hexagonal Fe6Ge6Mn in P6/mmm, hexagonal; r²SCAN; C_V at 50 K: 73 J/(mol K); C_V at 100 K: 188 J/(mol K); C_V at 200 K: 277 J/(mol K); C_V at 298 K: 302 J/(mol K); C_V at 600 K: 318 J/(mol K); C_V at 1000 K: 322 J/(mol K)
marcasite-type iron diselenide (FeSe2) in Pnnm, orthorhombic; r²SCAN; C_V at 50 K: 9.6 J/(mol K); C_V at 100 K: 35.7 J/(mol K); C_V at 200 K: 60.3 J/(mol K); C_V at 298 K: 67.8 J/(mol K); C_V at 600 K: 72.9 J/(mol K); C_V at 1000 K: 74.1 J/(mol K); vs expt.: heat capacity 72.9 J/(mol K) (298.15 K, quoted from a thermodynamic data assessment)
hexagonal CuDy3Se7Sn in P63, hexagonal; r²SCAN; C_V at 50 K: 128 J/(mol K); C_V at 100 K: 222 J/(mol K); C_V at 200 K: 275 J/(mol K); C_V at 298 K: 288 J/(mol K); C_V at 600 K: 296 J/(mol K); C_V at 1000 K: 299 J/(mol K)
hexagonal MnNiP in P-62m, hexagonal; r²SCAN; C_V at 50 K: 10.8 J/(mol K); C_V at 100 K: 35.4 J/(mol K); C_V at 200 K: 59.1 J/(mol K); C_V at 298 K: 66.9 J/(mol K); C_V at 600 K: 72.6 J/(mol K); C_V at 1000 K: 74.1 J/(mol K)